First-principles data

At the r2SCAN+rVV10 level, GeSeF (C2/m, #12) shows a volume of 22.8 A^3/atom.
According to r2SCAN meta-GGA, Hf4GeSiC2 (P-6m2, #187) has a 450 nm reflectance of 51 %, a 550 nm reflectance of 50 %, a 633 nm reflectance of 49 % and a 650 nm reflectance of 48 %.
At the r2SCAN+rVV10 level, Rb2Ge3Br8 (C2/m) shows an electron effective mass m* of 0.61 m₀.
At the r2SCAN with HSE06 band edges level, a vacant O site (Va_O) in Sr2Sc2(B2O5)(BO3)2 (P-1, #2) (site 2i at 0.04 0.24 0.56, in the growth that favours it most) shows a formation energy E_f of the defect with charge +2 for a Fermi level at the top of the valence band of -5.38 eV, a formation energy E_f of the defect with charge +1 for a Fermi level at the top of the valence band of -1.35 eV, a formation energy E_f of the defect with charge 0 for a Fermi level at the top of the valence band of 2.14 eV, a formation energy E_f of the defect with charge -1 for a Fermi level at the top of the valence band of 7.49 eV and a formation energy E_f of the defect with charge -2 for a Fermi level at the top of the valence band of 13.11 eV.
According to r2SCAN meta-GGA, Mn2FeGa (P4/mmm, #123) (remark: doubtful: it relaxed to a cell whose proportions differ from the given one's by over 8%) has a bulk modulus B of 128 GPa.
According to optPBE-vdW, HfNi2Si2 (I4/mmm, #139) has a calculated bandgap of 0.00 eV.
According to PET-OMAD-S+D3(BJ) (machine-learned potential), α-PbO2 (remark: without LO-TO splitting) has a maximum zone-center phonon frequency (no LO-TO splitting) of 601 cm-1. In experiments on PbO2 (P42/mnm), the highest zone-centre phonon is 653 cm⁻¹ (Raman).
According to r2SCAN meta-GGA, C14 TaCo2 (P63/mmc) (+1.5% uniaxial strain along [11-20]) has a cell length c of 7.678 Å, a ρ of 13.31 g/cm^3, a ⟨dNN⟩ of 2.481 Å, a shortest Co nearest-neighbour distance of 2.345 Å, a longest Co bond length in the first coordination shell of 2.398 Å and an average strain perpendicular to the loading direction of -0.411 %. When unstrained TaCo2 (C14, P63/mmc) is measured, a = 4.838, c = 7.835 Å. When unstrained TaCo2 (α, MgZn2 type, P63/mmc) is measured, the density is 12.73 g/cm³ (X-ray density, X-ray diffraction).
According to r2SCAN meta-GGA, Ba2(Se2O5)(SeO3) (P-1, #2) has an E_hull of 31 meV/atom, a cohesion energy of 4.39 eV per atom and a ρ of 4.25 g/cm^3.
At the DFT-LDA level, Ti2CGe (R3m) shows a density of states N(E) averaged over approximately EF ± 0.2 eV of 0.468 states/eV per atom and a Fermi velocity averaged over the Fermi surface of 4.273 10⁵ m/s.
According to r2SCAN meta-GGA, Ca2SnRuO6 (P21/c, #14) has a me* along b of 3.6 m₀, an electron eff. mass (14° off the (100) normal) of 4.0 m₀ and an electron effective mass at 14° from the c axis of 8.3 m₀.
At the r2SCAN meta-GGA level, BaC2O2N2 (R-3c, #167) (at 300 K) shows a frequency at which the normalised accumulated lattice thermal conductivity reaches 50% of 42 cm-1 and a frequency at which the normalised accumulated lattice thermal conductivity reaches 90% of 103 cm-1.